First-principles data

At the r2SCAN+U level, Ba3CrSb2O9 (P-3m1) shows a volume of 13.8 Å³/atom.
At the r²SCAN level, trigonal barium silicide ([11-20] axis strained uniaxially by +1.6%) shows a volume of 25.7 Å³/atom. When unstrained BaSi2 (P-3m1) is measured, the volume is 25.20 Å³/atom (diffraction).
According to r²SCAN, VPd3 (P6_3/mmc) has a volume of 14.5 Å³/atom. In experiments on VPd3 (I4/mmm), the volume is 14.34 Å³/atom (diffraction).
According to r2SCAN+U, Mn8Sb15AsO33 (Pm) has a volume of 16.1 Å³/atom.